Simulation summary

At the r²SCAN+rVV10 level, tetragonal CsRb2SbSe4 (I-4) shows a V/N of 41.8 Å3/atom.
According to GFN1-xTB (tight binding), trigonal TiPt2Se6 (P-3m1) (remark: doubtful: it relaxed to a cell whose proportions differ from the given one's by over 8%) has a V/N of 18.7 Å3/atom.
According to optB88-vdW, tetragonal ordered InP0.5As0.5 (P-4m2) has a V/N of 28.4 Å3/atom.
At the r²SCAN level, Hf4AlSnC2 (P-6m2) shows a V/N of 16.9 Å3/atom.
According to r²SCAN, orthorhombic ordered AlP0.5Sb0.5 (Pmn21) has a V/N of 24.6 Å3/atom.
At the MACE-MPA-0 (machine-learned potential) level, Sc2O3 (Pbcn) shows a V/N of 11.5 Å3/atom. As measured, Sc2O3 (Ia-3) has a volume of 11.96 Å³/atom (diffraction).
According to SevenNet-l3i5 (machine-learned potential), rhombohedral Hf2TaZr3N6 (R32) has a V/N of 11.7 Å3/atom.
According to GGA-PBEsol, V6Ru7 (R-3m) (-0.75% uniaxial strain along [0001]) has a V/N of 13.1 Å3/atom.
According to r²SCAN, tetragonal KMnAs (P4/nmm) has a V/N of 24.7 Å3/atom.
According to r²SCAN, orthorhombic Sr2LaIr6Si6 (Fmmm) has a V/N of 17.7 Å3/atom.
According to PET-OMat-S (machine-learned potential), cubic Ti3Ag (Pm-3n) (under biaxial strain of -1% in the (001) plane) has a V/N of 16.7 Å3/atom. Measurements on unstrained Ti3Ag (P4/mmm) find a volume of 17.31 Å³/atom (diffraction).
According to HSE, rock-salt MgSe (Fm-3m) (-2% uniaxial strain along [111]) has a V/N of 20.1 Å3/atom.
According to r²SCAN, rhombohedral W2Co3Ni3 (R32) has a V/N of 11.6 Å3/atom.
At the GGA-PBEsol level, beta-cristobalite-type GeO2 (I-42d) (+2.4% uniaxial strain along [001]) shows a V/N of 16.1 Å3/atom. As measured, unstrained GeO2 (P42/mnm) has a volume of 9.26 Å³/atom (diffraction).
At the r²SCAN level, orthorhombic Cu5GaSe6 (Fmm2) shows a V/N of 20.7 Å3/atom.
According to r²SCAN, Ba6Sr3Mg (P21/m) has a V/N of 57.4 Å3/atom.
According to MACE-MPA-0 (machine-learned potential), monoclinic In2B5N4As3 (Cm) has a V/N of 14.1 Å3/atom.
According to PET-OMat-S (machine-learned potential), lonsdaleite silicon (under biaxial strain of -0.75% in the (0001) plane) has a V/N of 20.2 Å3/atom. Experimentally, unstrained Si (Fd-3m) has a volume of 20.02 Å³/atom (diffraction).
At the r²SCAN level, TbPtC2 (Amm2) shows a V/N of 14.1 Å3/atom.
At the r²SCAN level, tetragonal YCoN (P42/mmc) shows a V/N of 14.4 Å3/atom.
According to r²SCAN+U+rVV10, monoclinic Li2MnI5 (Cm) has a V/N of 34.1 Å3/atom.
According to HSE, 6H-zinc sulfide (P63mc) (under biaxial strain of -2% in the (10-10) plane) has a V/N of 19.5 Å3/atom. As measured, unstrained ZnS (8-layer polytype, P63mc) has a volume of 19.71 Å³/atom (diffraction).
According to r²SCAN, monoclinic Ba2CaIn2Sb4 (C2/m) has a V/N of 34.5 Å3/atom.
According to r²SCAN+rVV10, C6H14MgN8O14 (P-1) has a V/N of 9.4 Å3/atom. In the lab, it shows a volume of 9.83 Å³/atom (150 K, diffraction).
At the r²SCAN+U level, orthorhombic CeEuAl3O7 (Cmm2) shows a V/N of 13.4 Å3/atom.
According to r²SCAN, A15 trimolybdenum silicide (under biaxial strain of +3% in the (001) plane) has a V/N of 15.3 Å3/atom. In the lab, unstrained Mo3Si (Pm-3n) shows a volume of 14.58 Å³/atom (diffraction).
At the r²SCAN level, trigonal Ca2MgS3 (P-3m1) shows a V/N of 21.2 Å3/atom.
According to optB88-vdW, CdI2-type silicon disulfide has a V/N of 18.4 Å3/atom. In experiments on SiS2 (I-42d), the volume is 21.34 Å³/atom (diffraction).
At the MACE-MPA-0 (machine-learned potential) level, tetragonal NiW8 (I4/mmm) shows a V/N of 15.6 Å3/atom.
According to GGA-PBEsol, monoclinic Ti4V3 (P21/m) has a V/N of 15.0 Å3/atom.
According to SG4, tetragonal Cs2TaOBr5 (I4mm) (P = 6 GPa) has a V/N of 26.1 Å3/atom.
According to r²SCANh, yttrium gallium garnet (Y3Ga5O12) has a V/N of 11.5 Å3/atom. Measurements on it find a volume of 11.55 Å³/atom (diffraction).